Simulation summary

BaSbO2Cl in Cmcm, Te on Sb's site, in the growth that favours it most by r2SCAN with HSE06 band edges (remark: further charges may be stable) => ΔEf(q = +1) with the Fermi energy at the VBM -0.87 eV, ΔEf(q = 0) with the Fermi energy at the VBM 1.83 eV, ΔEf(q = -1) with the Fermi energy at the VBM 4.57 eV, ΔEf(q = -2) with the Fermi energy at the VBM 7.93 eV, ΔEf(q = -3) with the Fermi energy at the VBM 11.05 eV
ordered Ge₀.₅Si₂.₅N₄ in No. 82 by HSE06 => lattice constant a 6.475 Å, c 6.518 Å
ZnTa2O6 in P42/mnm by r²SCAN => K 205 GPa
Ba₂LaRuO₆ in No. 225 by SevenNet-l3i5 (machine-learned potential) (remark: not the ground state) => volume 16.2 Å3/atom [measured: Ba2LaRuO6 (P-1): volume = 15.59 Å³/atom (diffraction)]
InAl4N5 in Imm2 by LDA => formation enthalpy -1.35 eV/atom
MoNi₅ in No. 65, (1 0 0) face, 3.6-Å-thick slab by HSE06 => calculated electronic band gap 0.00 eV
Cd₂SF₂ in No. 137 by r2SCAN+rVV10 => volumetric mass density 5.47 g/cm3, energy relative to the most stable decomposition products 39 meV atom⁻¹, cohesive energy 3.29 eV/atom
C₂H₄P₄ in No. 9, under an applied pressure of 3 GPa by r2SCAN+D3(BJ)-ATM => direction-averaged hole mass mh (harmonic mean) 1.140 m_0
Mg₄CuAu₅ in No. 123 by r²SCAN => electronic density of states at the Fermi level N(EF) 0.25 per eV per atom
ScZn₂SbO₆ in No. 146, +2.4% uniaxial strain parallel to [0001] by DD-RSH-CAM => calculated electronic band gap 5.84 eV
Rb2YGaSi4O12 in C2/c by r²SCAN => VB1–VB2 splitting 0.00 eV
Bi₄Ge₃O₁₂(100)/SiO₂(001) [I4̄2d] stack by r2SCAN+rVV10 with HSE06 band edges => valence band step from SiO₂ to Bi₄Ge₃O₁₂ 1.29 eV
CaPdAgSi2 in I-4m2, (100) surface, 8.4 Å film by HSE06 (remark: doubtful: it includes the strain energy of another functional's geometry) => E_surf 1.07 J m⁻²
Ba₂SrTeO₆ in No. 148 by r²SCAN => density of states effective mass for electrons 0.48 m_0, conduction band effective density of states Nc at 300 K 8.5e+18 cm⁻³, energy offset of the second conduction band from the first 1.29 eV, effective mass of holes 4.2 m_0, valence-band density-of-states effective mass 10 m_0, valence-band effective DOS at 300 K 8e+20 cm⁻³
HfO₂ in No. 29, Ta_Hf-Al_Hf associate by HSE06 => (2+/1+) level relative to the valence band maximum 0.37 eV, (2+/1+) level's depth below the conduction band minimum 5.71 eV, (1+/0) level relative to the valence band maximum 0.87 eV, (1+/0) level's depth below the conduction band minimum 5.21 eV, (0/1-) level relative to the valence band maximum 4.99 eV, (0/1-) level's depth below the conduction band minimum 1.10 eV
In6Se7 in P21/m, Br on Se's site, site 2e at 0.83 0.25 0.97 by HSE06 (remark: further charges may be stable) => (1+/0) level relative to the valence band maximum 0.31 eV, (1+/0) level's depth below the conduction band minimum 0.00 eV
luzonite (Cu₃AsS₄), Te_Cu center (site 1 of 2), 1 out of 12 by r2SCAN+rVV10 => mean density of states in a window of roughly ±0.4 eV centred on EF 0.347 states/eV per atom
YScPt in No. 189 by r²SCAN (remark: metallic, and in good metals electrons carry most of the heat) => Pugh's ratio B/G 4.07, speed of longitudinal sound waves 3.93 km s⁻¹, shear sound velocity 1.69 km s⁻¹, mean acoustic wave velocity 1.91 km s⁻¹, characteristic Debye temperature Θ 201 K, κL,min 0.51 W/mK
CuBS2 in I-42d by r²SCAN => volumetric mass density 4.09 g/cm3, energy relative to the most stable decomposition products -16 meV atom⁻¹, cohesive energy 4.44 eV/atom
Y₆WO₁₂ in No. 148, at a temperature of 600 K by r²SCAN => κph 2.5 W/mK, phonon thermal conductivity of the isotopically pure crystal 2.5 W/mK, phonon thermal conductivity κph in grains of size 100 nm 2.1 W/mK, lattice thermal diffusivity 0.89 mm²/s, constant-volume heat capacity 2.87 MJ/(m³ K), heat-capacity-weighted anharmonic linewidth-to-frequency ratio in percent 5.5
PtSnGe in No. 216 by r²SCAN => elastic constant C11 148 GPa, elastic constant C12 101 GPa, elastic constant C44 16.8 GPa
Ge₂MoN₄ in No. 194 by r²SCAN => G-modulus 72 GPa, elastic modulus 174 GPa
ordered Mg₂.₇₅Zn₂.₂₅Cu in No. 65 by r²SCAN => electronic density of states at the Fermi level N(EF) 0.29 per eV per atom
Sc₂Se₃ in No. 15, at a temperature of 300 K by r²SCAN => ω at 50% κph accumulation 46 cm⁻¹, ω at 90% κph accumulation 124 cm⁻¹
Sc₂C in No. 164, +1% biaxial strain parallel to (0001) by WC => lowest zone-center optical phonon frequency (negative if imaginary) 207.2 cm⁻¹
Sr₄ZnCdPb₄O₂S₁₂ in No. 81 by HSE06 => me* 0.23 m_0
MoZrN2 in P-6m2 by MS-PBEl => formation enthalpy -0.75 eV/atom
Ta₆InSn in No. 200 by SevenNet-l3i5 (machine-learned potential) => lowest zone-center optical phonon frequency (negative if imaginary) 51.68 cm⁻¹
HfTi2AuN in P4/mmm by r²SCAN => EFG asymmetry parameter η at the Hf site 0.00, Ti-site Vzz -7.67 ×10²¹ V/m², EFG asymmetry parameter η at the Ti site 0.08
W₃Ir₅ in No. 38, at the lattice parameters of V₃Ir₅ by LDA => mean density of states in a window of roughly ±0.2 eV centred on EF 0.536 states/eV per atom
Al₄BAs₅ in No. 160 by GFN1-xTB (tight binding) => lowest zone-center optical phonon frequency (negative if imaginary) 22.89 cm⁻¹
Ti4Ru5Ge in P4/mmm by r²SCAN => avg. Bader charge (Ti) 1.46 e, avg. Bader charge (Ru) -1.22 e, avg. Bader charge (Ge) 0.25 e